First-principles data

Formula	Symmetry	Functional	Result	expt.
cubic Laves phase LaMg₂	-	PET-MAD-S 1.6 (machine-learned potential)	volume 28.0 Å³/atom	volume = 28.14 Å³/atom (diffraction)
U₂Ni₃Be	No. 194	r2SCAN	volume 13.9 Å³/atom	-
GaAl₄Sb₅O₂₀	No. 109	r2SCAN	density-of-states mass of the electrons 0.31 mₑ; electron mass in the lightest direction 0.29 mₑ; electron mass in the heaviest direction 0.34 mₑ; electrons' distance to the next band at their edge 1.44 eV; density-of-states mass of the holes 1.47 mₑ; hole mass in the lightest direction 1.35 mₑ	-
α-ThSi2-type lanthanum disilicide	-	PET-MAD, Reuss's bound at 300 K (on a structure that the potential relaxed and DFT didn't)	Reuss bulk modulus at 300 K by a learned potential 64 GPa	-